* NdCo2Ge2 (space group I4/mmm): r²SCAN absolute value of the nuclear quadrupole coupling constant of germanium 43.9 MHz, max. NQR freq. (Ge) 7.31 MHz
* cubic europium titanium oxide: AM05 isotropic shear modulus 106 GPa, aggregate Young's modulus 268 GPa, ν (polycrystalline) 0.265, elastic constant C11 358 GPa, elastic constant C12 106 GPa, elastic constant C13 106 GPa [expt.: Young's modulus = 280 GPa (from the resonant ultrasound elastic moduli of Li et al.), C11 = 307.2 GPa (cubic perovskite, single crystal, 288 K, resonant ultrasound spectroscopy), C12 = 107.1 GPa (at 288 K, by resonant ultrasound spectroscopy, on a single crystal)]
* TaNi2Si2 (space group I4/mmm): SevenNet-l3i5 (machine-learned potential) elastic constant C11 206.9 GPa, elastic constant C12 252.6 GPa, elastic constant C13 202.0 GPa, elastic constant C33 357.0 GPa, elastic constant C44 58.94 GPa
* rocksalt magnesium sulphide: r2SCAN+rVV10, at 300 K with vibrations r2SCAN volume at 300 K including vibrational effects 17.77 Å^3/atom [expt.: volume = 17.61 Å³/atom (diffraction)]
* Sc3Au2Hg3(11-21) surface (space group P-62m): the study of adsorption in HSE06+D4 (starting from r2SCAN's structures) (remark: on one of two sides that nearly tie) HSE06-D4 Ead of O -2.28 eV
* Be(0001) on an orthorhombic perovskite-structured LaScO3(100) substrate: r2SCAN+rVV10 interfacial spacing d 1.14 Å
* Hg2CdTeSe2 (space group Cmc21): r2SCAN+rVV10 density ρ 7.20 g/cm³, signed distance to the hull of all other phases (positive above) 43 meV/atom, cohesive energy (E_coh) 2.12 eV per atom, Fermi-level density of states 0.00 per eV per atom
* beta-W-type Nb3In: GGA-PBEsol mean atomic volume 18.1 Å^3/atom [expt.: volume = 18.64 Å³/atom (diffraction)]
* ScSi3 (space group Cmcm): r²SCAN temperature coefficient of resistance (TCR) at 300 K 0.39 % per K, electrical resistivity at 77 K 1.9 micro-ohm cm, 8 nm wire resistivity at 300 K along the best of three axes 29 micro-ohm cm, current-weighted MFP at 300 K 7.3 nm, Drude lifetime τD at T = 300 K 8.6 fs, Wiedemann–Franz estimate of κe at T = 300 K 38 W m-1 K-1
* KYCdTe3 (space group Cmcm): r2SCAN+rVV10 E_above_hull 23 meV/atom, cohesive energy (E_coh) 3.61 eV per atom, density ρ 5.11 g/cm³, E_form (SOC) -1.252 eV per atom
* In2GaAlSb4 (space group P-4m2), B atom occupying a Ga lattice site, 1 out of 4: HSE computed maximum bandgap in the neighbourhood of the Fermi energy 0.568 eV, computed highest occupied to lowest unoccupied eigenvalue gap 0.568 eV
* Ga6N2P3As (space group P3m1), Se substituting for As, 1 in 4: r2SCAN+rVV10 (remark: doubtful: the moment doesn't fit the electron count, so bands are partly filled on this k-mesh) net spin magnetisation per cell 0.541 μ_B, highest spin moment of any atom 0.032 μ_B
* Ga3AlP4 (space group P-43m), (100) surface, ending in half a plane of Ga over 2 P: r²SCAN specific surface energy 1.24 J/m^2
* ordered Hg0.75Cd0.25Te (space group P-43m), temperature: 300: Boltzmann equation in PBEsol (remark: without scattering by electrons) average phonon thermal conductivity at 300 K from Boltzmann transport with the PBEsol functional 1.28 W m-1 K-1, smallest eigenvalue of κ_lat (PBEsol, phonon BTE, T = 300 K) 1.28 W m-1 K-1, κL,max/κL,min at 300 K from the PBEsol phonon BTE 1.00
* Ta6C3N (space group R3): r²SCAN mean net atomic charge of Ta from Bader analysis 1.33 e, mean net atomic charge of C from Bader analysis -2.04 e, mean net atomic charge of N from Bader analysis -1.84 e
* LaGaH6 (space group R-3m): HSE computed lowest direct bandgap 2.363 eV, elastic constant C11 152.8 GPa, elastic constant C12 32.38 GPa, elastic constant C13 27.11 GPa, elastic constant C33 93.80 GPa, elastic constant C44 1.92 GPa